| compound | space group | method | result | experiment |
|---|---|---|---|---|
| hexagonal zinc monoselenide (ZnSe) | #186 | HSE06 | electronic permittivity 6.01; refractive index 2.45; birefringence 0.006; reflectance below the gap 0.177; electronic polarisability 6.79 Å³ per formula unit | ZnSe (F-43m): electronic permittivity 5.9; ZnSe (cubic, F-43m): refractive index 2.6 (single crystal, at 633 nm) |
| ilmenite-type ZnSiO3 | R-3 | r2SCAN | rms displacement along one axis at 0 K (Zn) 0.041 Å; rms displacement along one axis at 0 K (Si) 0.039 Å; rms displacement along one axis at 0 K (O) 0.049 Å | - |